{"formula": "CaFe2O4-type CaCo2O4", "xc": "r2SCAN+U", "electron effective mass [m_e]": 3.70}
{"formula": "K2ZrBr2Cl4", "sg": "#12", "xc": "r2SCAN+rVV10", "electron effective mass [m_e]": 3.00}
{"formula": "alpha-NiS", "sg": "P63/mmc", "xc": "r2SCAN meta-GGA", "electron effective mass [m_e]": 0.77}
{"formula": "MgZn4SSe4", "sg": "#160", "xc": "r2SCAN meta-GGA", "electron effective mass [m_e]": 0.16}
{"formula": "MgSnCl6", "sg": "#149", "xc": "r2SCAN meta-GGA", "electron effective mass [m_e]": 0.42}
{"formula": "Li6AsP", "sg": "P-6m2", "xc": "r2SCAN meta-GGA", "electron effective mass [m_e]": 0.31}
{"formula": "Ag2CaCl4", "sg": "#12", "xc": "GFN1-xTB (tight binding)", "remark": "doubtful: it relaxed to a cell whose proportions differ from the given one's by over 8%", "electron effective mass [m_e]": 3.46}
{"formula": "Rb2HgSe", "sg": "#225", "xc": "vdW-DF2", "electron effective mass [m_e]": 0.42}
{"formula": "MnCrCl6", "sg": "C2", "xc": "r2SCAN+U+rVV10", "electron effective mass [m_e]": 13.00}
{"formula": "2H-LiNbSe2", "sg": "#194", "xc": "r2SCAN meta-GGA", "electron effective mass [m_e]": 0.60}
{"formula": "B4PAs2Sb", "sg": "#8", "xc": "r2SCAN meta-GGA", "remark": "doubtful", "electron effective mass [m_e]": 0.29}
{"formula": "ZnInAlTeSe3", "sg": "P1", "xc": "r2SCAN+rVV10", "electron effective mass [m_e]": 0.20}
{"formula": "Sn2Zn2S2TeSe", "sg": "#6", "xc": "r2SCAN+rVV10", "electron effective mass [m_e]": 0.28}
{"formula": "InGaP2", "sg": "P3m1", "case": "+1.5% biaxial strain in the (0001) plane", "xc": "HSE06 hybrid DFT", "electron effective mass [m_e]": 0.18, "experiment": "InGaP2 (alloy, F-43m): electron mass = 0.092 m_e (film, optically detected cyclotron resonance)"}
{"formula": "In2SiTe6", "sg": "C2/c", "xc": "r2SCAN+rVV10", "electron effective mass [m_e]": 0.62}
{"formula": "Ba2CeMoO6", "sg": "#87", "xc": "r2SCAN+U", "electron effective mass [m_e]": 6.30}
{"formula": "HgGaAlSe2S2", "sg": "C2", "xc": "r2SCAN+rVV10", "electron effective mass [m_e]": 0.21}
{"formula": "ABW-type CsAlSiO4", "xc": "r2SCAN meta-GGA", "electron effective mass [m_e]": 0.44}
{"formula": "wurtzite BeO", "sg": "P63mc", "case": "-2.4% uniaxial strain along [1-100]", "xc": "MS1", "electron effective mass [m_e]": 0.59}
{"formula": "CeCl2F2", "sg": "#65", "xc": "r2SCAN+rVV10", "electron effective mass [m_e]": 13.00}
{"formula": "CsNaLiP", "sg": "#160", "xc": "r2SCAN+rVV10", "electron effective mass [m_e]": 0.22}
{"formula": "La2TeO5", "sg": "P21/c", "xc": "r2SCAN meta-GGA", "electron effective mass [m_e]": 2.40}
{"formula": "C3BrN", "sg": "#11", "case": "at a pressure of 3 GPa", "xc": "rev-vdW-DF2", "electron effective mass [m_e]": 0.79}
{"formula": "Bi2SbS4Br", "sg": "#12", "xc": "r2SCAN+rVV10", "electron effective mass [m_e]": 0.18}
{"formula": "YAgW2O8", "sg": "#12", "xc": "r2SCAN meta-GGA", "electron effective mass [m_e]": 2.60}
{"formula": "Ba4Y3BiO10", "sg": "P1", "xc": "r2SCAN meta-GGA", "electron effective mass [m_e]": 1.00}
{"formula": "LiYPdGe", "sg": "#216", "xc": "r2SCAN meta-GGA", "electron effective mass [m_e]": 0.43}
{"formula": "Mg2SnTe4", "sg": "#121", "xc": "WC", "remark": "doubtful", "electron effective mass [m_e]": 0.21}
{"formula": "rocksalt germanium(II) selenide", "sg": "#225", "xc": "HSE06 + spin-orbit coupling", "electron effective mass [m_e]": 0.14}
{"formula": "TlSrFeCl5", "sg": "C2/c", "xc": "r2SCAN+U+rVV10", "electron effective mass [m_e]": 30.00}
{"formula": "Mg3HfTi2N6", "sg": "C2/m", "xc": "mBEEF", "remark": "doubtful", "electron effective mass [m_e]": 0.45}
{"formula": "ZnCN2", "sg": "P63/mmc", "xc": "r2SCAN meta-GGA", "remark": "doubtful", "electron effective mass [m_e]": 0.49}